Calculated properties

rhombohedral Ga₃PO₇(112̄0) with a cubic ZrN(100) overlayer was studied in r2SCAN+rVV10 (remark: this method failed a lab check: work of separation), where its work of separation equals 2.60 J/m².

D019 Fe3Ge in P63/mmc (+1.2% uniaxial strain along [0001]) was studied in DFT (LDA), where its density of states within about 0.2 eV of the Fermi level equals 0.999 states/eV per atom, its spin polarisation near the Fermi level equals -18.16 % and its largest spin moment on one atom equals 1.971 μB. In the lab, unstrained Fe3Ge (hexagonal kagome, Mn3Sn type, P63/mmc) shows an ordered moment of 2 μB (for Fe).